Calculated properties

With PET-OMAD-S (machine-learned potential), we obtain for monoclinic Mg2Ge2PN3 [C2] an average linear thermal expansion coefficient at 300 K of 6.040 ×10⁻⁶ K⁻¹, a thermodynamic Grüneisen parameter γth at 300 K of 0.900, a constant-pressure heat capacity at 300 K of 152.64 J/(mol K) and a standard entropy at 298.15 K of 145.68 J/(mol K).
Calculations on B2 NiAl [Pm-3m] with r2SCAN meta-GGA yield an average linear thermal expansion coefficient at 300 K of 11.06 ×10⁻⁶ K⁻¹, a thermodynamic Grüneisen parameter γth at 300 K of 1.860, a constant-pressure heat capacity at 300 K of 45.56 J/(mol K) and a standard entropy at 298.15 K of 49.74 J/(mol K). In the lab, it shows a linear thermal expansion coefficient of 15.1 10⁻⁶/K (B2 (CsCl type)), a heat capacity of 45.9 J/(mol K) (300 K) and a standard entropy of 12.93 cal/(mol K) (CsCl type, 298 K).